DFT results

## cubic dilithium oxide (Li2O) (Fm-3m), biaxially strained by +1% in the (001) plane
PBEsol results
volume: 8 Å³ per atom
expt.: unstrained Li2O (Fm-3m): volume 8.22 Å³/atom (diffraction)

## monoclinic B2Cr3Os (Cm)
r2SCAN results
largest atomic moment: 2.05 μB
magnetisation: 0.36 T
size of the spin polarisation at Fermi level: 43 %
lead of parallel spins over the best other order: -68 meV per magnetic atom

## trigonal CuS2Sc (P3m1), -0.8% axial strain in the [0001] direction
B3LYP results
theoretical smallest direct gap: 2.833 eV
expt.: unstrained CuS2Sc (P3m1): smallest direct gap 2.3 eV (optical absorption)

## alpha-zirconium diantimonide
r2SCAN results
density: 7.48 g/cm³
energy above competing phases: -18 meV/atom
cohesive energy: 4.23 eV/atom
states at Fermi level: 0.17 per eV per atom

## cubic Hf2OsTc (Fm-3m)
r2SCAN results
density: 15.69 g/cm³
cohesive energy: 7.45 eV/atom
states at Fermi level: 0.71 per eV per atom

## rhombohedral CrF6Mg (R-3)
r2SCAN+U results
density: 3.29 g/cm³
energy above competing phases: -50 meV/atom

## orthorhombic Cu3O4 (Pnnm)
r2SCAN results
volume: 11 Å³ per atom

## cubic CdLu2Se4 (Fd-3m)
PBEsol results
hole mass (harmonic mean over directions): 0.281 m_e

## PbCl2-type barium chlorobromide
r2SCAN results
formation energy: -2.8 eV per atom

## orthorhombic Cd3I3P (Cmc2_1)
PBE results
magnetic moment: 0.0 μB per atom

## tetragonal Fe2LuP2 (I4/mmm)
PBE results
formation energy: -1.0 eV per atom

## trigonal AgAlTi2 (P3m1)
PBEsol results
phonon-limited resistivity at 300 K: 85 μΩ cm

## tetragonal Ni2Se2Tl (I4/mmm)
r2SCAN+rVV10 results
magnetic moment: 0.0 μB per atom

## monoclinic AgAs2NaTe4 (C2/m)
r2SCAN, of the electrons alone, at long wavelengths results
birefringence: 1.794
refractive index: 4.540

## LaRh2B2C (I4/mmm)
r2SCAN results
volume: 13 Å³ per atom

## bcc elemental iron
PBE results
density: 8.177 g/cm³
mean distance to the nearest neighbour: 2.451 Å
lattice constant a: 2.831 Å
mean distance from the Fe site to its 8 nearest neighbours: 2.451 Å
expt.: density 7.87 g/cm³ (α, bcc, 298 K), a = 2.86 Å